As measured, Ba2SrIn2O6 (I4/mmm, 22 atoms per cell, diffraction structure refinement) is found to have a cell volume V of 369.8 Å³.

As measured, UTl3 (AuCu3 type, Pm-3m, 4 atoms per cell) is found to have a cell volume V of 103 Å³.

NdIr2Ge2 (CaBe2Ge2 type, P4/nmm, Z = 2) was studied experimentally, and its cell volume V equals 178.8 Å³.

As measured, NdZn5 (P6/mmm, 6 atoms per cell, diffraction) is found to have a cell volume V of 107.3 Å³.

As measured, HoSb (rock salt, Fm-3m, Z = 4, single crystal, single-crystal X-ray diffraction) is found to have a cell volume V of 230.3 Å³.

As measured, NaV3H6S2O14 (R-3m, hexagonal axes, 78 atoms per cell, 16 K, diffraction) is found to have a cell volume V of 767.9 Å³.

YVO4 (zircon, I41/amd, Z = 4) was studied experimentally, and its cell volume V equals 318.9 Å³.

As measured, AsP2H14C5O2F3 (P-1, Z = 2, 120 K, diffraction) is found to have a cell volume V of 534.2 Å³.

YFe2 (Fd-3m, Z = 8) was studied experimentally, and its cell volume V equals 399.2 Å³.

GeTe (β, cubic, Fm-3m, Z = 4) was studied experimentally, and its cell volume V equals 217.3 Å³.

Al2Te3BrO9 (Pca21, 60 atoms per cell, 100 K, diffraction) was studied experimentally, and its cell volume V equals 891 Å³.

As measured, Nb2N (P-31m, 9 atoms per cell) is found to have a cell volume V of 119.8 Å³.

K2OsCl4O2 (I4/mmm, 18 atoms per cell, diffraction) was studied experimentally, and its cell volume V equals 427.7 Å³.

Gd3GaN (Pm-3m, 5 atoms per cell, X-ray powder diffraction) was studied experimentally, and its cell volume V equals 110.6 Å³.

As measured, ZnTeH10C3N2 (Pbcm, Z = 4, 293 K, diffraction) is found to have a cell volume V of 722.7 Å³.

TiP2O7 (K6_1, Pa-3, Z = 4) was studied experimentally, and its cell volume V equals 474.6 Å³.

As measured, LiPb (β, CsCl type, Pm-3m, 2 atoms per cell, high-temperature form) is found to have a cell volume V of 43.95 Å³.

As measured, CuCrO2 (delafossite, R-3m, hexagonal axes, Z = 3, 300 K, hexagonal setting, diffraction) is found to have a cell volume V of 131.2 Å³.

As measured, NaSn2As2 (R-3m, hexagonal axes, Z = 3, diffraction) is found to have a cell volume V of 383.3 Å³.

LuNiAl (ZrNiAl type, P-62m, 9 atoms per cell) was studied experimentally, and its cell volume V equals 154.8 Å³.

CaCu2S2 (P-3m1, Z = 1, single crystal, single-crystal X-ray diffraction) was studied experimentally, and its cell volume V equals 87.69 Å³.

CsSmMnSe3 (Cmcm, Z = 4, single crystal, 153 K, single-crystal X-ray diffraction) was studied experimentally, and its cell volume V equals 751.7 Å³.

As measured, CaWO4 (scheelite, I41/a, Z = 4) is found to have a cell volume V of 312.6 Å³.

As measured, K2SeO4 (Pnma, 28 atoms per cell, diffraction) is found to have a cell volume V of 481.3 Å³.